Formula & Symmetry & Case & Method & Mean atomic volume [Å3/atom] & lab value \\
\hline
Mg₆N₂Te₃ & No. 139 & - & r2SCAN & 20 & - \\
NaCl-type RbI & - & under 1 GPa pressure & PBEsol & 45 & RbI (Fm-3m) at ambient pressure: volume = 49.21 Å³/atom (diffraction) \\
Na₄Sn₃F₁₀ & No. 15 & - & r2SCAN & 17 & volume = 18.19 Å³/atom (diffraction) \\
Ba2Ga2Rh2F3 & P4/nmm & - & r2SCAN & 19 & - \\
TaNbC₂ & No. 187 & - & PET-MAD-S 1.6 (machine-learned potential) & 13 & - \\
Rb₂SnTeO₆ & No. 2 & - & r2SCAN & 17 & - \\
C20Sb3O2F5 & P1 & - & r2SCAN+rVV10 & 13 & - \\
wurtzite BP & - & under 16 GPa pressure & PET-OMAD-S (machine-learned potential) & 11 & BP (F-43m) at ambient pressure: volume = 11.77 Å³/atom (diffraction) \\
LaIr3Si2 & P6/mmm & - & r2SCAN & 17 & - \\
LaRu₂P₂ & No. 139 & - & PBEsol & 17 & - \\
Mg₂PbP₂ & No. 194 & - & r2SCAN & 23 & - \\
1T-TiSe2 & P-3m1 & - & PBEsol & 21 & volume = 21.80 Å³/atom (diffraction) \\
delafossite CuRhO₂ & - & +0.8% equibiaxial strain in (0001) & PBEsol & 12 & unstrained CuRhO2 (R-3m): volume = 11.71 Å³/atom (diffraction) \\
Ti₄CN₃ & No. 123 & - & PET-OMAD-S (machine-learned potential) & 9 & - \\
Ti36Al20N21 & P-3m1 & - & r2SCAN & 13 & - \\
Ca₂NiWO₆ & No. 14 & - & PBE & 12 & volume = 11.50 Å³/atom (diffraction) \\